DFT results

crystal, space group, case, theory, remark, result, observed
In4SnGeSe8, R3m, -, r2SCAN+rVV10, has imaginary modes; without LO-TO splitting, highest optical phonon frequency at Γ 191 cm-1, -
pyrite-type GeN2, Pa-3, "(001) biaxial strain, ε = -0.5%", QSGW, -, calculated band gap 4.8 eV, -
AuSn2Sb3, Cc, -, PET-OMat-S (machine-learned potential), -, bulk modulus K 40 GPa, -
CuFe3(PO4)4, Pm, -, r2SCAN+U, -, convex hull distance ΔE_hull 30 meV per atom; mass per unit volume 3.76 g cm⁻³, -
Ti3SiC, Cmcm, -, r²SCAN, -, plasma energy ħω_p along a 5.3 eV; b-axis plasma energy 2.6 eV; plasma frequency ω_p along c 3.1 eV, -
Mg2GaPN4, Pmn21, -, TM, doubtful: the cell isn't fully relaxed, average volume per atom 11 Å³/atom, -
CaIn2F8, C2/m, antisite Ca on the In sublattice (Ca_In), r2SCAN with HSE06 band edges, further charges may be stable, no. of unpaired e⁻ (charge 0) 1; no. of unpaired e⁻ (charge -1) 0.00, -
MgMoO4·H2O, P-1, Mn on Mg's site, r2SCAN with HSE06 band edges, -, "no-phonon line energy for electron trapping by the defect in charge state +1 3.08 eV; Franck–Condon shift for electron capture at charge +1 1.17 eV; average vibrational quantum for electron capture by a centre of charge +1 78 meV; lower bound on the HR factor for electron capture at charge +1 15.1; classical NMP barrier (e⁻ capture, initial charge state +1) 0.78 eV; luminescence peak if a centre of charge +1 captures an electron radiatively 1.91 eV", -
LiMgScF6, P42nm, -, r²SCAN, -, magnitude of the Mg quadrupole coupling constant 2.89 MHz; frequency of the uppermost Mg NQR line 0.848 MHz; main component V_zz of the EFG tensor at Sc 2.17 ×10²¹ V/m²; Sc quadrupolar asymmetry parameter η_Q 0.76; magnitude of the Sc quadrupole coupling constant 11.6 MHz; frequency of the uppermost Sc NQR line 2.33 MHz, -
Mg4PdAu3, R-3m, -, r²SCAN, -, Im ε_inter at ħω = 3 eV 4.1; Im ε_inter at ħω = 5 eV 2.5, -
Rb4U3Se10, I4/mmm, -, HSE, -, calculated band gap 0.0 eV, -
bixbyite In2O3, Ia-3, C-for-O substitution paired with a Sn-for-In substitution (C_O–Sn_In), r²SCAN, C_O–Sn_In(+5) may not be converged, (2+/5+) defect level above the top of the valence band 1.28 eV, -
double perovskite Ca2FeWO6, P21/c, -, r2SCAN+U shifted to the HSE06 gap, -, calculated absorption threshold measured from the band-gap energy 0.17 eV; direct optical absorption onset E_onset at 10 μm⁻¹ 2.74 eV; direct-transition absorption coefficient α(589 nm) 0.00 per μm; limiting efficiency of a 0.5-micrometre-thick solar cell based on the direct absorption spectrum 13.5 %, -
Ba4Zr3O10, I4/mmm, "missing O atom (V_O), at (0, 0, 0.07) on a 4e lattice site", r2SCAN with HSE06 band edges, further charges may be stable, emission FWHM at 300 K for hole capture in charge state +1 0.63 eV, -
Hf2RhZn, P4/mmm, -, r²SCAN, -, hafnium 5d density of states at the Fermi energy per eV per hafnium atom 0.68; rhodium 4d density of states at the Fermi energy per eV per rhodium atom 0.63; zinc 3d density of states at the Fermi energy per eV per zinc atom 0.008, -
NaCl-type SrO, -, -, GGA-PBEsol, -, calculated band gap 3.2 eV, "band gap 6.1 eV (rocksalt, powder, O K-edge XES and XAS)"